First-principles data

tetragonal NbMn$_4$Pt$_{15}$ (P4/mmm) was studied in DFT-r2SCAN, where its principal EFG component V$_{zz}$ at the Nb site equals -0.49 ×10²¹ V/m², its EFG asymmetry parameter η at the Nb site equals 0.00, its size of the Nb NMR quadrupolar coupling C$_Q$ equals 3.80 MHz and its position of the highest-frequency peak in the niobium NQR spectrum equals 0.634 MHz. Within r2SCAN+SOC, electrons in trigonal LaPtSbO$_6$ (P312) is found to have a (PF/τ)_max (300 K) of 15 ×10¹⁰ W/(m K² s), a (PF/τ)_max (600 K) of 26 ×10¹⁰ W/(m K² s) and a (PF/τ)_max (900 K) of 28 ×10¹⁰ W/(m K² s). Within r2SCAN+SOC, trigonal K$_3$Mg$_2$VF$_9$ (P-3m1) is found to have an orbital contribution to the V magnetic moment with spins oriented along the c axis of -0.025 μ_B and a m$_{orb}$(V) for M ∥ a of -0.025 μ_B. Within DFT-PBEsol, the (001) surface of CaHf3S6 (C2/m) is found to have a vacuum work function of 2.17 eV. monoclinic NiGa$_2$TeO$_6$ (C2/c) was studied in r2SCAN+U, where its r.m.s. amplitude of vibration of tellurium parallel to the a axis at 298 K equals 0.072 Å, its r.m.s. amplitude of vibration of tellurium parallel to the b axis at 298 K equals 0.066 Å, its rms displacement of Te along c at 298 K equals 0.068 Å, its r.m.s. amplitude of vibration of oxygen parallel to the a axis at 298 K equals 0.091 Å, its r.m.s. amplitude of vibration of oxygen parallel to the b axis at 298 K equals 0.088 Å and its rms displacement of O along c at 298 K equals 0.081 Å. Within r2SCAN+rVV10, AlInAs$_2$ (100) (P-4m2) [zincblende (110)] covered by BaHBr (001) (P4/nmm) is found to have a work of separation of 0.20 J m-2, a shortest film–substrate distance of 2.58 Å and an interfacial dipole of -0.13 eV. Within DFT-r2SCAN, the (100) surface of Hägg carbide (Fe$_5$C$_2$) (outermost layer half a layer of Fe, subsurface Fe and C) is found to have a vacuum work function of 4.22 eV. Tl2Mn2CrS6 (C2/m) was studied in DFT-r2SCAN, where its principal EFG component V$_{zz}$ at the Cr site equals 0.82 ×10²¹ V/m², its EFG asymmetry parameter η at the Cr site equals 0.15, its size of the Cr NMR quadrupolar coupling C$_Q$ equals 2.96 MHz and its position of the highest-frequency peak in the chromium NQR spectrum equals 1.49 MHz. The (101) surface of SrNi2Sb2 (I4/mmm) (ending in Sb over Ni) was studied in DFT-r2SCAN, where its Sb surface-atom displacement along the outward normal, referenced to the slab center equals 0.20 Å. Experimentally, Sr3GeO (Pnma) has a volume of 25.73 Å³/atom (diffraction). cubic antiperovskite Sr3GeO (Pm-3m) was studied in DFT (LDA), where its volume per atom equals 24.0 A^3/atom. Within DFT (LDA), indium on the yttrium site in hexagonal YSi$_2$ (1 out of 8) is found to have a density of electronic states g(E) within roughly 0.4 eV on either side of the Fermi level of 0.506 states/eV per atom. Holes in Zr2Ru3Sb2 (R3m) was studied in HSE06+SOC, where its maximum PF/τ at 300 K with a Seebeck coefficient of at least 100 μV/K in magnitude equals 7.1 ×10¹⁰ W/(m K² s).